First-principles data

crystal & symmetry & experimental value & method & enthalpy of formation [eV/atom] \\
\hline
CoAsO$_{4}$ & I4$_{1}$md & - & DFT-PBEsol & -1.18 \\
monoclinic WO$_{3}$ & P2$_{1}$/c & formation enthalpy = -842.9 kJ/mol, or -2.184 eV/atom & DFT-r2SCAN & -2.31 \\